First-principles data

Crystal & Symmetry & experiment & Method & Result \\
\hline
Mg7Zn8AlOF31 & Cmm2 & - & HSE06 & theoretical smallest direct gap 4.97 eV \\
CaMg2MnS4 & I4/mmm & - & HSE06 & theoretical smallest direct gap 3.54 eV \\
C4H14CaN2O7 & P-1 & - & HSE06 & theoretical smallest direct gap 6.49 eV; theoretical band gap with SOC 6.23 eV \\
Rb2CaH4 & I4/mmm & - & HSE06 & theoretical smallest direct gap 4.42 eV; theoretical band gap with SOC 4.42 eV \\
CsTiF4 & P4/nmm & - & HSE06 & theoretical smallest direct gap 3.52 eV \\
C5H9N3O2 & P21/c & - & HSE06 & theoretical smallest direct gap 5.69 eV; theoretical band gap with SOC 5.65 eV \\
Yb2Si & Fm-3m & - & HSE06 & theoretical smallest direct gap 0.33 eV \\
barium nickel vanadate & R-3 & - & HSE06 & theoretical smallest direct gap 4.20 eV \\
β-Zn2V2O7 & C2/m & - & GW (G₀W₀@r2SCAN) & theoretical smallest direct gap 4.07 eV; Z_VBM 0.73; quasiparticle renormalization factor Z at the CBM 0.73; theoretical band gap with SOC 3.79 eV; theoretical lowest direct energy gap with spin–orbit effects 4.07 eV \\
Na5YW4O16 & I41/a & - & HSE06 & theoretical smallest direct gap 6.19 eV; theoretical band gap with SOC 6.15 eV; theoretical lowest direct energy gap with spin–orbit effects 6.15 eV \\
NpBrClF & R3m & - & HSE06 & theoretical smallest direct gap 3.54 eV \\
Ca2MgS3 & P-3m1 & - & HSE06 & theoretical smallest direct gap 4.44 eV; theoretical band gap with SOC 3.56 eV \\
NiV(PO4)2 & P21/m & - & HSE06 & theoretical smallest direct gap 3.00 eV \\
Tl3Np2TiS6 & C2/m & - & HSE06 & theoretical smallest direct gap 1.53 eV \\
CrSiO3 & C2/c & - & HSE06 & theoretical smallest direct gap 2.68 eV \\
C12H14Cl2N2OSZn & P-1 & - & HSE06 & theoretical smallest direct gap 3.90 eV; theoretical band gap with SOC 3.86 eV \\
LiAgTc2O8 & P-3m1 & - & HSE06 & theoretical smallest direct gap 3.57 eV; theoretical band gap with SOC 3.50 eV \\
aktashite (Cu6Hg3As4S12) & - & - & r2SCAN & theoretical smallest direct gap 0.53 eV; theoretical band gap with SOC 0.52 eV \\
gamma′-vanadium(V) oxide & - & V2O5 (Pmmn): smallest direct gap = 2.3 eV (powder, diffuse reflectance) & HSE06 & theoretical smallest direct gap 3.33 eV \\
Na2RhCuH6 & P-3m1 & - & HSE06 & theoretical smallest direct gap 2.00 eV; theoretical band gap with SOC 1.70 eV \\
PdB2O4 & I-42d & - & HSE06 & theoretical smallest direct gap 2.99 eV; theoretical band gap with SOC 2.91 eV \\
C6H12CaO12Zn & C2/c & - & HSE06 & theoretical smallest direct gap 6.20 eV; theoretical band gap with SOC 6.14 eV \\
C10H18N2O2 & P-1 & - & HSE06 & theoretical smallest direct gap 5.74 eV; theoretical band gap with SOC 5.74 eV \\
Na7Al3O8 & P-1 & - & r2SCAN & theoretical smallest direct gap 3.56 eV \\